Simulation summary

According to HSE06, FePd7 (Fm-3m, cubic) has a total magnetic moment per atom of 0.7 μB per atom.

According to TM, VSnO4 (Pmn2_1, orthorhombic) has a total magnetic moment per atom of 0.2 μB per atom.

According to r2SCAN+rVV10, BaSr2MgSi2O8 (P-3m1) has a total magnetic moment per atom of 0.0 μB per atom.

At the r2SCAN+rVV10 level, CoAg5 (Cmmm, orthorhombic) (remark: not the ground state) shows a total magnetic moment per atom of 0.3 μB per atom.

At the PBEsol level, Mn3P (I-4) shows a total magnetic moment per atom of 0.2 μB per atom.

At the r2SCAN+rVV10 level, MnIn2Se2S2 (R3m, rhombohedral) shows a total magnetic moment per atom of 0.0 μB per atom.

At the TM level, diiron silicide (P-3m1, trigonal) (-0.5% (0001) biaxial strain) shows a total magnetic moment per atom of 0.7 μB per atom.

At the vdW-DF3-opt2 level, GdPt2 (Fd-3m, cubic) (remark: in its own antiferromagnetic order) shows a total magnetic moment per atom of 0.0 μB per atom. When it is measured, the net moment is 2.33 μB/atom (roughly, by magnetic measurements).

According to PBEsol, Fe4Ir2GaSn (P-4m2, tetragonal) (keeping the Fe4Ir2GaGe lattice) has a total magnetic moment per atom of 1.2 μB per atom.

According to r2SCAN, V2Pd8In (C2/m) has a total magnetic moment per atom of 0.0 μB per atom.

According to r2SCAN, Pr2PdGa7 (P-4m2, tetragonal) (remark: 4f moments left out) has a total magnetic moment per atom of 0.0 μB per atom.

At the r2SCAN level, KPt4Cu (P-6m2) shows a total magnetic moment per atom of 0.0 μB per atom.

According to r2SCAN+rVV10, Sr4GeAs4 (P-43n) has a total magnetic moment per atom of 0.0 μB per atom.

At the r2SCAN level, SrAuAs (P6_3/mmc, hexagonal) shows a total magnetic moment per atom of 0.0 μB per atom.

According to LDA, MnNi7 (Fm-3m, cubic) ((001)-plane biaxial strain: -2.25%, cell clamped out of plane) has a total magnetic moment per atom of 0.9 μB per atom.

According to r2SCAN+rVV10, TlSnNb2S4 (P-3m1, trigonal) (remark: the magnetic order is undecided) has a total magnetic moment per atom of 0.0 μB per atom.

At the r2SCAN+rVV10 level, Rb2CuPd2S4 (C2/m, monoclinic) shows a total magnetic moment per atom of 0.0 μB per atom.

According to BLYP, SrCo2Ge2 (I4/mmm) (on the lattice of SrRu2Ge2) has a total magnetic moment per atom of 0.3 μB per atom.

According to r2SCAN, AlSiAsO5 (C2/c) has a total magnetic moment per atom of 0.0 μB per atom.

At the r2SCAN level, HfCo4Au (F-43m, cubic) shows a total magnetic moment per atom of 1.0 μB per atom.

According to LDA, Ni3In (Pm-3m, cubic) (under +1.8% shear between [110] and [001]) has a total magnetic moment per atom of 0.2 μB per atom.

According to r2SCAN+U, NiVO4 (P-1, triclinic) has a total magnetic moment per atom of 0.0 μB per atom.

At the vdW-DF2 level, MnCoF6 (R-3, rhombohedral) (remark: not the ground state) shows a total magnetic moment per atom of 0.8 μB per atom.

At the r2SCAN level, Na2BaMo2O8 (C2/c) shows a total magnetic moment per atom of 0.0 μB per atom.